formula	symmetry	functional	energy of Mn²⁺'s emission [eV]
NaLiCaZrF<sub>8</sub>	I-4, No. 82	a hybrid's calculation of manganese's light (HSE06 ΔSCF on r2SCAN+U's structure, scaled to measurement)	2.61
Sr<sub>8</sub>Zn<sub>4</sub>Ta<sub>3</sub>SbO<sub>20</sub>F<sub>4</sub>	P1, No. 1	a hybrid's calculation of manganese's light (HSE06 ΔSCF on r2SCAN+U's structure, scaled to measurement)	1.67
KCdAsO4	Pnma	a hybrid's calculation of manganese's light (HSE06 ΔSCF on r2SCAN+U's structure, scaled to measurement)	1.945
Na2Ca3Al2F14	I213	a hybrid's calculation of manganese's light (HSE06 ΔSCF on r2SCAN+U's structure, scaled to measurement)	2.46
ZnBeSe2	I-42d	a hybrid's calculation of manganese's light (HSE06 ΔSCF on r2SCAN+U's structure, scaled to measurement)	2.089
magnesium beryllium fluoride MgBeF<sub>4</sub>	Ia-3d, No. 230	a hybrid's calculation of manganese's light (HSE06 ΔSCF on r2SCAN+U's structure, scaled to measurement)	2.38
magnesium sulfide Mg<sub>5</sub>S<sub>6</sub>	R-3m, No. 166	a hybrid's calculation of manganese's light (HSE06 ΔSCF on r2SCAN+U's structure, scaled to measurement)	1.9
phenakite-type LiZnAsO<sub>4</sub>	-	a hybrid's calculation of manganese's light (HSE06 ΔSCF on r2SCAN+U's structure, scaled to measurement)	2.359